Computed values

rock salt NaBr by PBE => coefficient of linear expansion at room temperature averaged over the three principal axes 44.32 ppm/K, Grüneisen coefficient at a temperature of 300 K 1.760, molar heat capacity at constant pressure and 300 K 52.18 J/(mol K), S_298.15 89.04 J/(mol K) [observed: linear thermal expansion coefficient = 42 10⁻⁶/K (rocksalt, 293 K), Grüneisen parameter = 1.56 (298.15 K, thermodynamic), heat capacity = 51.38 J/(mol K) (298 K), standard entropy = 86.8 J/(mol K) (298 K)]
zinc-blende InP (F-43m) by PET-OMAD-S (machine-learned potential) => coefficient of linear expansion at room temperature averaged over the three principal axes 3.966 ppm/K, Grüneisen coefficient at a temperature of 300 K 0.515, molar heat capacity at constant pressure and 300 K 45.26 J/(mol K), S_298.15 64.14 J/(mol K) [observed: linear thermal expansion coefficient = 4.5 10⁻⁶/K (zincblende, 298 K), Grüneisen parameter = 0.6 (high-temperature value, thermal expansion), heat capacity = 45.2 J/(mol K) (zincblende, 300 K, labelled c_v), standard entropy = 59.8 J/(mol K) (298.15 K, evaluated compilation)]
CsCl-type CuY by PET-OMAD-S (machine-learned potential) => coefficient of linear expansion at room temperature averaged over the three principal axes 14.40 ppm/K, Grüneisen coefficient at a temperature of 300 K 1.554, molar heat capacity at constant pressure and 300 K 49.60 J/(mol K), S_298.15 85.06 J/(mol K)
CsCl-type ScCu by PBEsol => coefficient of linear expansion at room temperature averaged over the three principal axes 13.21 ppm/K, Grüneisen coefficient at a temperature of 300 K 1.609, molar heat capacity at constant pressure and 300 K 49.52 J/(mol K), S_298.15 74.06 J/(mol K)
Hf3ZrC4 (Pm-3m) by PET-OMAD-S (machine-learned potential) => coefficient of linear expansion at room temperature averaged over the three principal axes 6.132 ppm/K, Grüneisen coefficient at a temperature of 300 K 1.597, molar heat capacity at constant pressure and 300 K 154.48 J/(mol K), S_298.15 159.36 J/(mol K)
BeZn₃S₄ (P4̄3m) by PET-OMAD-S (machine-learned potential) => coefficient of linear expansion at room temperature averaged over the three principal axes 6.280 ppm/K, Grüneisen coefficient at a temperature of 300 K 0.754, molar heat capacity at constant pressure and 300 K 172.96 J/(mol K), S_298.15 205.28 J/(mol K)
InSb-I by PET-OMAD-S (machine-learned potential) => coefficient of linear expansion at room temperature averaged over the three principal axes 0.167 ppm/K, Grüneisen coefficient at a temperature of 300 K 0.020, molar heat capacity at constant pressure and 300 K 48.34 J/(mol K), S_298.15 87.72 J/(mol K) [observed: linear thermal expansion coefficient = 4.67 10⁻⁶/K, Grüneisen parameter = 0.56 (high-temperature value, thermal expansion), heat capacity = 49.5 J/(mol K) (298.15 K), standard entropy = 86.2 J/(mol K) (298.15 K, evaluated compilation)]
La₄PSe₃ (Pm3̄m) by PET-OMAD-S (machine-learned potential) => coefficient of linear expansion at room temperature averaged over the three principal axes 11.42 ppm/K, Grüneisen coefficient at a temperature of 300 K 1.754, molar heat capacity at constant pressure and 300 K 196.32 J/(mol K), S_298.15 320.48 J/(mol K)